Q: What does PBE give for RbVMoCl6 (P3m1)?
A: The maximum local magnetic moment is 2.02 μB and the magnetic polarization J is 0.00 T.

Task: estimate the PBEsol result for CdHgS2 (P3m1).
Answer: calculated E_LUMO − E_HOMO 0.122 eV

Task: estimate the PBEsol result for delafossite InCuO2 (R-3m) (remark: doubtful).
Answer: CBM effective mass 0.49 m₀

Task: estimate the r2SCAN result for AgBSe2 (I-42d).
Answer: magnetic moment 0.00 Bohr magnetons per atom

Task: estimate the PBEsol result for anhydrite (anhydrous calcium sulfate) (Cmcm).
Answer: average volume per atom 12.6 Å^3/atom
Measurements on CaSO4 (Cmcm) find a volume of 12.72 Å³/atom (diffraction).

Q: What does r2SCAN give for B1 hafnium(III) nitride (+2% uniaxial strain along [001])?
A: The N(E) within ~0.2 eV of EF is 0.303 states/eV per atom, the ⟨vF⟩ is 10.86 10⁵ m/s, the polarization-averaged intraband plasma energy is 9.238 eV, the in-plane Drude plasma frequency is 9.333 eV, the ħω_p,c is 9.045 eV and the mean ρ0 × λ over crystal directions is 6.665 10⁻¹⁶ Ω m².
Experimentally, HfN (Fm-3m) has a plasma energy of 7.3 eV (film, 295 K, Drude-Lorentz fit to published optical spectra), a plasma energy of 8.01 eV (film, 295 K, Drude-Lorentz fit to published optical spectra) and a plasma energy of 8.09 eV (film, 295 K, Drude-Lorentz fit to published optical spectra).

Q: What does the Bethe-Salpeter equation (on r²SCAN's bands) give for BeGaBO4 (I-4)?
A: The BSE binding energy of the lowest singlet exciton is 0.706 eV, the splitting between the lowest singlet and the lowest bright exciton is 0.000 meV, the first bright exciton's total oscillator strength is 2.69 per nm³, the oscillator strength of the first bright exciton along its strongest polarization direction is 4.0 per nm³ and the exciton singlet–triplet splitting is 224.4 meV.

Task: estimate the r2SCAN result for Cs2ZnF4 (I4/mmm).
Answer: calculated minimum vertical gap between the valence and conduction bands 6.47 eV

Task: estimate the r²SCAN+rVV10 result for Cs4RbAu2Cl3 (P4/mmm).
Answer: mass per unit volume 5.40 g cm⁻³, decomposition energy (negative if stable) 7 meV atom⁻¹ and cohesive energy 3.06 eV/atom

Task: estimate the r2SCAN result for Na2BaAg2Se3 (P-4m2).
Answer: electronic contribution to the dielectric constant 6.41

Q: What does PBEsol give for C40 CrSi2 (P6222)?
A: The average volume per atom is 11.6 Å^3/atom.
As measured, CrSi2 (P6222) has a volume of 12.02 Å³/atom (diffraction).

Task: estimate the PET-MAD-S 1.6 (machine-learned potential) result for KTaS3 (Pm-3m).
Answer: bulk modulus B0 90 GPa

Task: estimate the r2SCAN result for CsCo2VS6 (Cm).
Answer: mass per unit volume 3.50 g cm⁻³, decomposition energy (negative if stable) 38 meV atom⁻¹ and cohesive energy 4.08 eV/atom

Q: What does r2SCAN give for Pb2Th3O8 (P4/mmm)?
A: The mass per unit volume is 8.38 g cm⁻³ and the cohesive energy is 6.81 eV/atom.

Task: estimate the PET-MAD-S 1.6 (machine-learned potential) result for tetragonal thallium indium telluride.
Answer: E_form -0.51 eV/atom

Q: What does r2SCAN give for Y2InGa2 (P4/mbm)?
A: The magnetic moment is 0.00 Bohr magnetons per atom.